When holes in Na3BiO(OH)4·2H2O [P-1] is calculated with r2SCAN+SOC (remark: The holes are so heavy that they may hop rather than move in bands, which the calculation assumes), the Seebeck coefficient at 900 K (doping 1e+18 per cm³) is 833 μV/K, the Seebeck coefficient at 900 K (doping 1e+19 per cm³) is 634 μV/K, the Seebeck coefficient at 900 K (doping 1e+20 per cm³) is 436 μV/K and the Seebeck coefficient at 900 K (doping 1e+21 per cm³) is 235 μV/K.
We ran r2SCAN+rVV10 on BaLaInS4 [P21/m] (remark: has imaginary modes; without LO-TO splitting) and found that its highest zone-center phonon frequency is 365 cm-1.
We ran DFT-r2SCAN on rhombohedral La2Ni7 and found that its net magnetic moment is 0.15 μB/atom. In experiments on La2Ni7 (P63/mmc), the saturation moment per atom is 0.08556 μB (in a saturating field, 4.2 K, magnetisation extrapolated from high field).
We ran DFT-r2SCAN on La3Mg3In8 [Immm] and found that its interband ε2 (0.5 eV) is 62, its interband ε2 (0.75 eV) is 45, its interband ε2 (1 eV) is 48, its interband ε2 (1.25 eV) is 37, its interband ε2 (1.5 eV) is 29 and its interband ε2 (2 eV) is 27.
We ran r2SCAN+rVV10 on K3Br2F [Pnma] and found that its volume is 30.1 Å³/atom.
When C13H6O4S5 [Cm] is calculated with DFT-HSE06, the calculated band gap is 2.80 eV.
When C10H9ClN2O4 [Pc] is calculated with r2SCAN+rVV10, the mean Bader charge (C) is 0.21 e, the mean Bader charge (H) is 0.16 e, the mean Bader charge (O) is -1.06 e, the mean Bader charge (N) is -1.32 e and the mean Bader charge (Cl) is 3.30 e.
When DyCu4Ag [F-43m] is calculated with DFT-r2SCAN, the absorption of a small sphere in water (400 to 700 nm) is 20 μm²/μm³ and the absorption of a small sphere in water (700 to 1350 nm) is 7.4 μm²/μm³.